Computed values

formula  symmetry  system  method  remark  result  measured
Br1 Co1 Se1  Pmmn  neutral selenium vacancy defect, 24-atom supercell  LDA  -  N(E) within ~0.4 eV of EF 0.906 states/eV per atom; spin polarisation in the vicinity of the Fermi level -6.92 %; net spin magnetisation per cell 2.257 μ_B; largest local magnetic moment (spin contribution) 1.369 μ_B  -
Bi1 Co1 O5 P1  P21/c  -  r2SCAN+U  -  me* (7° from [001]) 30 m0  -
Ba2AmTiO6  Fm-3m  -  HSE  -  calculated minimum direct energy gap 2.78 eV  -
Al5 Nb1 Pt2  I4/mmm  -  r²SCAN  -  volumetric mass density 8.380 g/cm3; mean nearest-neighbour distance 2.592 Å; cell parameter a 4.074 Å; c 14.75 Å; mean bond length between the Pt site and its 12 nearest neighbours 2.740 Å  -
Ag1 F6 Ni1 Sc1  P-31c  -  r2SCAN+U  -  average electron effective mass 0.61 m0  -
Br1 Ga1 Po1  P21/c  polonium vacancy defect, at the defect's most favorable μ limit  r2SCAN+rVV10 with HSE06 band edges  further charges may be stable  charge-state +2 formation energy (EF at the VB maximum) 0.27 eV; charge-state 0 formation energy (EF at the VB maximum) 1.50 eV; charge-state -2 formation energy (EF at the VB maximum) 4.98 eV  -
Fe2 La2 O7 Ra1  I4/mmm  -  r2SCAN+U  -  shortest Fe–O distance 2.00 Å; shortest La–O distance 2.33 Å; shortest Ra–O distance 2.81 Å  -
Fe3 Rh4 V1  Pmma  -  r²SCAN  -  DOS(EF) 0.79 per eV per atom  -
NiMn2I6  C2/m  -  r2SCAN+U+rVV10  -  mh* along b 0.81 m0; hole mass 6° off the bc-plane normal 1.5 m0; hole effective mass at 6° from the c axis 1.9 m0  -
Co1 Mn3(1 1 0) slab  P4/mmm  d_slab = 3.9 Å  HSE12  -  total magnetic moment per atom 3.62 μB/atom  -
pyrochlore bismuth stannate  Fd-3m  uniaxial [110] strain of -1%  r²SCAN  -  V/N 13.6 Å³/atom  -
ordered Ta0.75Nb0.25Mo  P4/mmm  zirconium atom occupying a tantalum lattice site (site 3 of 3), substitution level 1/12  GAM  -  N(E) within ~0.4 eV of EF 0.909 states/eV per atom  -
Ag1 Al5 Ga6  C2/m  -  r²SCAN  -  Ag 4d orbital occupancy per atom 9.7; occupied Ag 4d band center relative to the Fermi level -5.60 eV; Ga 4s orbital occupancy per atom 1.2; occupied Ga 4s band center relative to the Fermi level -6.03 eV; Ga 4p orbital occupancy per atom 2.1; occupied Ga 4p band center relative to the Fermi level -4.02 eV  -
ScInB2O6  R-3  -  GGA-PBEsol  -  V/N 10.2 Å³/atom  -
Mn3 Sn1  Pmmn  -  r2SCAN+rVV10  -  total magnetic moment per atom 0.77 μB/atom  -
BaLaBi2Se6  P21/c  -  r2SCAN shifted to the HSE06 gap with spin–orbit coupling  -  RI at 589 nm (22° from the c axis) 4.10; refractive index nb at 589 nm 3.84; n(589 nm) at 24° from the a axis 5.20  -
Dy3GaS6  Cmc21  -  r²SCAN  -  bulk/shear modulus ratio 2.12; longitudinal acoustic velocity 4.61 km s⁻¹; transverse elastic wave velocity vt 2.48 km s⁻¹; average sound velocity 2.77 km s⁻¹; Debye temp. 291 K; glass limit of κ_lat 0.66 W/m-K  -
Na15 Sn4  I-43d  -  r²SCAN  -  shortest Na–Sn distance 3.20 Å; dNN(Na–Na) 3.29 Å  -
Pnma YAlO3(100) on I4/mcm Ba3SiO5(112)  -  -  r2SCAN+rVV10  -  separation work 1.03 J m⁻²; shortest interatomic distance across the interface 2.13 Å; interface dipole 2.05 eV  -
RbKNaAlH2F4  P42/mmc  -  r²SCAN  -  bulk elastic modulus 43 GPa  -
thallium bismuth selenide  R-3m  -  r2SCAN+rVV10  -  mean Bader atomic volume of thallium 30.3 Å³; mean Bader atomic volume of bismuth 24.1 Å³; mean Bader atomic volume of selenium 31.8 Å³  -
Ir1 Si1 U1  Pnma  -  r²SCAN  -  V/N 18.3 Å³/atom  -
Cl4 Na1 Sc1  Pbcn  holes in the valence band  r2SCAN with spin–orbit coupling  The holes are so heavy that they may hop rather than move in bands, which the calculation assumes  maximum S²σ/τ at 600 K 6.5 ×10¹⁰ W/(m K² s); maximum S²σ/τ at 900 K 6.6 ×10¹⁰ W/(m K² s)  -
Sr2WN3  P-1  -  r2SCAN with spin–orbit coupling  The undoped crystal's own electrons and holes change the coefficient by 10 μV/K or more up to 10¹⁹ per cm³ at 900 K, and the second set's often at heavier doping and lower temperature too. Those values, of which some even have their sign reversed, hang on the gap, and on giving electrons and holes the same relaxation time. r2SCAN usually makes a gap too narrow. HSE06 gives these bands a gap of 1.71 eV  intrinsic thermopower at 600 K with a scattering rate proportional to the density of states -983 μV/K; intrinsic thermopower at 900 K with a scattering rate proportional to the density of states -667 μV/K  -
calcium metasilicate  Imma  -  SevenNet-0 (machine-learned potential)  -  V/N 9.4 Å³/atom  CaSiO3 (P-1): volume 13.36 Å³/atom (diffraction)
ordered Ga0.2Al0.8Sb  Imm2  -  r2SCAN+rVV10  -  calculated E_gap 1.27 eV  Ga0.2Al0.8Sb (alloy, F-43m): band gap 1.49 eV (300 K, cast ingot, p-type 8.6e17 to 2.8e18 cm-3, optical)
Ga1 O3 Sc1  Pcca  -  GGA-PBEsol  -  lowest Γ-point phonon frequency excluding acoustic modes (imaginary reported as negative) 85.21 cm-1; direction-averaged optical dielectric constant 4.426; direction-averaged n(0) 2.104  -
U3O8  Ama2  -  r2SCAN+U  -  formation energy relative to the convex hull 0.0 meV atom⁻¹; volumetric mass density 8.32 g/cm3  U3O8 (orthorhombic, Amm2): density 8.3 g/cm³ (293 K)
Ba1 C1 Cu1 F2 O3  Pbcm  temp. 300 K  r²SCAN  -  phonon frequency below which 50% of the heat is carried 47 cm-1; phonon frequency below which 90% of the heat is carried 213 cm-1  -
O1 Se1 Zr1  P213  temp. 600 K  r²SCAN  -  median MFP of heat-carrying phonons 22 nm; median vg (heat carriers) 2.7 km s⁻¹; κ-weighted median phonon relaxation time 6.4 ps  -
Ba1 Mg1 S3 Sr1  Pnma  -  r2SCAN+rVV10  -  electron effective mass along b 0.37 m0; a-axis electron effective mass 0.48 m0; electron effective mass along c 0.68 m0  -
Ba3 In2 Mg7  P2/m  -  r²SCAN  -  elastic constant C44 14.8 GPa; elastic constant C55 16.8 GPa; elastic constant C66 22.2 GPa; elastic constant C15 -3.3 GPa; elastic constant C25 3.5 GPa; elastic constant C35 -0.9 GPa  -